Calculated properties

## monoclinic Ba2AsO (C2/m, no. 12)
DFT-r2SCAN results
net magnetization: 0.00 μB/atom

## monoclinic V3ScKO5 (P2/m, no. 10)
r²SCAN+U results
formation energy from the elements: -2.49 eV atom⁻¹

## monoclinic Ti2Fe2O7 (Cm, no. 8)
r²SCAN+U results
formation energy from the elements: -2.55 eV atom⁻¹

## fluorite-type CoSi2 (Fm-3m, no. 225), +1.5% uniaxial strain along [001], other dimensions held
DFT-PBEsol results
mean nearest-neighbour distance: 2.312 Å
shortest bond length from Si to its first coordination sphere: 2.312 Å
longest Si–neighbour distance in the first coordination sphere: 2.312 Å

## hexagonal CaNaP (P-62m, no. 189)
r²SCAN+rVV10, with polar phonons by Feynman's polaron results
effective mass of the large electron polaron: 0.411 mₑ

## wurtzite BeO (P63mc, no. 186)
DFT-PBE results
average volume per atom: 7.0 Å3/atom
experiment: volume 6.90 Å³/atom (diffraction)

## tetragonal AlBAs2 (P-4m2, no. 115)
DFT (LDA) results
average volume per atom: 17.6 Å3/atom

## orthorhombic V2WNbO8 (Cmm2, no. 35), Nb_V^× (site 2 of 2), 24-atom cell
DFT-PBEsol results
density of states within about 0.4 eV of the Fermi energy: 0.408 states/eV per atom
degree of spin polarisation around E_F: 16.46 %
net magnetic moment of the simulation cell (spin only): 4.419 Bohr magnetons
largest atomic spin magnetic moment: 1.653 Bohr magnetons

## tetragonal Al5RhTa2 (P4/mmm, no. 123), on the lattice of W2RhAl5
optB86b-vdW results
density of states within about 0.2 eV of the Fermi energy: 0.537 states/eV per atom

## zinc-blende InP
GW (G₀W₀@PBE) results
calculated lowest direct bandgap: 1.196 eV
experiment: band gap 1.3 eV (sphalerite)

## tetragonal InCuTe2 (I-42d, no. 122), at 6 GPa
DFT (LDA) results
average volume per atom: 26.1 Å3/atom
experiment: InCuTe2 (I-42d) at ambient pressure: volume 29.33 Å³/atom (diffraction)

## V2Te2I (P3m1)
r²SCAN+rVV10 results
remark: the magnetic order is undecided
highest magnetic moment on any atom: 2.64 Bohr magnetons
μ_0M_s: 0.42 T
absolute spin polarisation at the Fermi level: 100 %
FM stabilisation energy against the most favourable competing order: 2 meV per magnetic atom